1. PdNiTe2 (Immm): HSE06 computed band gap 0.00 eV
2. La2Co2Cu (Immm): r²SCAN volume 20.0 Å³ per atom
3. K2PtI6 (P4/mnc): r²SCAN+rVV10 shifted to the HSE06 gap computed onset above band gap 0.14 eV, onset of direct absorption at 10 per μm 1.84 eV, direct absorption at 589 nm 21 per μm, efficiency of an ideal solar cell 0.5 μm thick by direct absorption 27.6 %
4. Al2GeO5 (Pnnm): r²SCAN percent change of axes for 1 percent of volume (a) 0.43, percent change of axes for 1 percent of volume (b) 0.35, percent change of axes for 1 percent of volume (c) 0.22
5. Na2PHS4 (Pmn21): r²SCAN+rVV10 nearest neighbours (H–S) 1.34 Å, nearest neighbours (P–S) 2.00 Å, nearest neighbours (Na–S) 2.70 Å
6. Au2Ta (I4/mmm): r²SCAN+rVV10 volume 17.1 Å³ per atom
7. In2RuY3 (Cmmm): r²SCAN states at the Fermi level 0.41 per eV per atom
8. Li4OsO5 (I4/m): r²SCAN formation energy -1.82 eV per atom
9. Au2Sr2PAs (P-6m2), neutral point defect V_Au (next to 3 P), 24-atom cell, from the pure elements: PBEsol formation energy 0.99 eV
10. Ga3InAu4Ba2 (P-4m2): r²SCAN states at Fermi level with spin-orbit coupling 0.53 per eV per atom
11. Be2BO2(BO3) (Ima2): r²SCAN electronic permittivity by r2SCAN 2.70
12. BaZrO3 (barium zirconium oxide) (I4/mcm): evGW@r²SCAN computed smallest direct gap 5.490 eV, median energy of the optical transitions 10.69 eV; vs expt.: BaZrO3 (cubic perovskite, Pm-3m): smallest direct gap 4.86 eV (UV-visible transmittance)
13. Fe3Rh (Immm): r²SCAN magnetisation 2.23 T, spin polarisation at Fermi level -36 %; vs expt.: Fe0.75Rh0.25 (alloy): saturation moment per atom 2.39 μB (0 K)
14. In4SnSb (P4mm): MACE-MPA-0 (machine-learned potential) lowest optical phonon at the zone centre (negative if imaginary) 20.04 cm⁻¹
15. As2Sb2Se3Te3 (Imm2): r²SCAN density of states within about 0.2 eV of the Fermi level 0.488 states/eV per atom
16. CoPdP (P4/nmm), Mn substituting for Co, 1 in 8: HSE06 density of states within about 0.4 eV of the Fermi level 0.231 states/eV per atom
17. AlFe6Ti5 (Immm): r²SCAN mean interband ε2 from 800 to 2500 nm 15
18. AlPdZr (P6_3/mmc): r²SCAN field gradient Vzz (Zr) 3.23 ×10²¹ V/m², field gradient's asymmetry (Zr) 0.00, quadrupole coupling size (Zr) 13.7 MHz, highest NQR line (Zr) 4.12 MHz, field gradient Vzz (Pd) 6.93 ×10²¹ V/m², field gradient's asymmetry (Pd) 0.00
19. TiAmSbO6 (P312): r²SCAN electron effective mass 6.30 electron masses
20. HfZnN2 (I-42d): HSE06 electronic permittivity 5.82, refractive index 2.41, birefringence 0.055, reflectance below the gap 0.171, electronic polarisability 7.91 Å³ per formula unit
21. Ti3SiC2 (titanium carbosilicide) (P6_3/mmc), (10-12) face: r²SCAN surface energy 2.39 J/m²
22. CuSrGe2 (R-3m): PBEsol bulk modulus 63 GPa
23. ZnSb2Te (R3m): HSE06 computed band gap 0.32 eV
24. PdPtFeTa (I-4m2): r²SCAN lowest optical phonon at the zone centre (negative if imaginary) 122.0 cm⁻¹